hcp Zn, biaxial ε∥ = -2.4%, (0001) plane by r²SCAN -> near-Fermi-level density of states (DOS, window half-width ≈ 0.2 eV) 0.187 states/eV per atom, orientationally averaged unscreened plasma frequency 9.059 eV, ħω_p,ab 8.631 eV, bare c-axis plasma frequency ωp,c 9.860 eV, bulk resistivity × MFP, directional mean 9.567 10⁻¹⁶ Ω m², ρλ perpendicular to the c-axis 10.01 10⁻¹⁶ Ω m²; vs experiment: unstrained Zn (P63/mmc): plasma energy = 10.01 eV, plasma energy = 10 eV
Cs2CeBr6 in Fm-3m, cubic by r²SCAN+rVV10 -> mean atomic volume 36.8 Å3/atom
K2PdSe2 in Immm, orthorhombic by r²SCAN+rVV10 -> mean atomic volume 26.4 Å3/atom
TlSbTe2 in R-3m by GGA-PBEsol (remark: without LO-TO splitting) -> ω_max(Γ) 134 cm⁻¹
Rb3As in P63/mmc, hexagonal, constrained to the K3As lattice by GGA-PBEsol (remark: doubtful) -> near-Fermi-level density of states (DOS, window half-width ≈ 0.2 eV) 0.055 states/eV per atom
BaRh2Si2 in I4/mmm, tetragonal by r²SCAN -> ρ 6.43 g/cm³, energy above the convex hull of competing phases 20 meV per atom, cohesive energy (E_coh) 5.39 eV per atom, density of states at the Fermi level 0.23 per eV per atom
Cs3Tl2Cl5 in I4/m by r²SCAN+rVV10 -> ρ 5.22 g/cm³, energy above the convex hull of competing phases 23 meV per atom, cohesive energy (E_coh) 3.23 eV per atom
YBiTe3 in P21/m, monoclinic by HSE06 -> calculated min. direct gap 1.70 eV
KBr2Cl in P4/mmm, tetragonal by an independent-particle absorption spectrum (r²SCAN+rVV10, shifted to HSE06's gap) -> birefringence (λ = 589 nm) 1.237, calculated energy of the absorption threshold above the fundamental gap 0.77 eV
Cs2TlBiCl6 in Fm-3m by r²SCAN+rVV10 -> ρ 4.09 g/cm³, energy above the convex hull of competing phases 34 meV per atom, cohesive energy (E_coh) 3.14 eV per atom
ordered InTe0.25Se0.25S0.5 in Pm, monoclinic, sheet, 1 ML by r²SCAN+D3(BJ) -> energy of cleavage 0.24 J/m^2
CdPbS2 in P-4m2, tetragonal, constrained to the CdHgS2 lattice by LDA -> hole effective mass (harmonic mean over directions) 0.606 m_0
hexagonal ZnTe in P63mc, hexagonal, uniaxial [0001] strain of +1.6% by GGA-PBEsol (remark: without LO-TO splitting) -> ω_max(Γ) 183 cm⁻¹; vs experiment: unstrained ZnTe (zinc blende, F-43m): highest zone-centre phonon = 177 cm⁻¹ (single crystal, 300 K, off-resonance Raman)
CaPdN in P4/mmm by r²SCAN+rVV10 -> charge-current spin polarization Pj (majority spin positive) 0.0 %, vF (rms) 5.25 10⁵ m/s, lowest plasma frequency ωp along any direction 1.93 eV, resistivity–mean free path product 11.5 10⁻¹⁶ Ω m², ρ0λ along the optimal transport axis 4.3 10⁻¹⁶ Ω m², ρλ along the worst axis 66.7 10⁻¹⁶ Ω m²
K2LiBAs2 in Pmmn, orthorhombic by r²SCAN+rVV10 -> magnetization M 0.00 μB/atom
Rb2NaFe3O6 in I212121, orthorhombic by r²SCAN -> ρ 3.99 g/cm³, energy above the convex hull of competing phases 44 meV per atom, cohesive energy (E_coh) 4.55 eV per atom
SrMg2N2 in P63/mmc, hexagonal by r²SCAN+rVV10 -> formation energy per atom -0.91 eV per atom
Ca2CuGaC6 in P-6m2, hexagonal by a learned potential, on slabs that it relaxed and DFT didn't -> area-weighted surface energy of the Wulff shape (MLIP-relaxed slabs, no DFT relaxation) 1.07 J/m^2, Wulff area fraction of the main facet family from slabs relaxed with a machine-learning potential but not with DFT 52 %, equilibrium crystal shape (ECS) flatness (slabs relaxed by ML potential, not DFT) 3.43, elongation of the equilibrium crystal shape from slabs relaxed with a machine-learned potential rather than DFT 1, sphericity Ψ of the Wulff construction from slabs optimized with a machine-learned interatomic potential and not with DFT 0.73
C in Fd-3m, cubic, uniaxial [001] strain of -0.8% by GGA-PBEsol -> me* 0.40 m_0; vs experiment: unstrained C (diamond, Fd-3m): electron mass = 0.386 m_e (single crystal, conductivity, time-resolved cyclotron resonance)
cubic perovskite SrTcO3, double counting: following, kelvin: 600 by PBEsol+DMFT at 600 K -> share of the density of states projected onto magnetic ions at the poorer gap edge in dynamical mean-field theory (0 if there is no gap or a wide band sets it) 71 %
CaCu5Sb in P4/nmm, tetragonal by r²SCAN -> ρ 7.02 g/cm³, cohesive energy (E_coh) 3.68 eV per atom, density of states at the Fermi level 0.202 per eV per atom
beta-NaN3 by HSE06 -> magnetization M 0.00 μB/atom
LiCu2 in P6/mmm, hexagonal by GGA-PBEsol -> near-Fermi-level density of states (DOS, window half-width ≈ 0.2 eV) 0.279 states/eV per atom, mean Fermi speed 9.897 10⁵ m/s, Hill-averaged shear modulus GH 22.98 GPa, Young's modulus (Voigt–Reuss–Hill average) 63.48 GPa, C11 160.1 GPa, C12 79.41 GPa
Li2TiF6 in P42/mnm, tetragonal by r²SCAN -> mean atomic volume 10.5 Å3/atom; vs experiment: volume = 10.64 Å³/atom (diffraction)
Pt2Ga3 in P-3m1, trigonal by PET-OMat-S (machine-learned potential) -> mean atomic volume 17.0 Å3/atom; vs experiment: volume = 15.95 Å³/atom (diffraction)
RbN3 in P4/mmm, tetragonal by r²SCAN -> mean atomic volume 19.5 Å3/atom
VSbO4 in Cc, monoclinic by r²SCAN -> calculated min. direct gap 1.97 eV
cubic SrF2 in Fm-3m, cubic by LDA -> calculated min. direct gap 7.019 eV
TlGaSb2O8 in Imm2 by r²SCAN+rVV10 -> ρ 7.58 g/cm³, cohesive energy (E_coh) 4.33 eV per atom
strontium in a 400 nm film of Ga20In16N36 with a doping density of 3×10^16 cm^-3 by HSE06 with charge correction, band edges from PBE+U corrected to HSE06 -> defect level position above Ev 0.7887 eV
CsGaTe2 in I4/mcm, tetragonal by r²SCAN+rVV10 -> ρ 5.21 g/cm³, energy above the convex hull of competing phases 34 meV per atom, cohesive energy (E_coh) 3.07 eV per atom
K2In2Al3F13 in C2/m, monoclinic by HSE06 -> calculated min. direct gap 2.32 eV